Formula, Symmetry, Case, Theory, Computed E_g [eV], observed
Cs2AgBiCl6 double perovskite, Fm-3m, -, LDA (VWN), 1.52, "band gap = 2.77 eV (cubic double perovskite, powder, optical absorption)"
scandium monoselenide, P63/mmc, in the unit cell of ScTe, r2SCAN, 0.00, -
nitryl hexafluorobromate, R-3, -, r2SCAN+D4, 2.69, -
Ga2AlAs3, P3m1, -, HSE06, 1.61, -
SrAl2H2, P-3m1, -, HSE06, 0.00, -
Sr2Sn, Pnma, -, HSE06, 0.59, -
HfTiRe2, Fm-3m, -, PBE, 0.00, -
beryllium carbide, Fm-3m, pressurized to 5 GPa, GW (G₀W₀@PBE), 1.98, -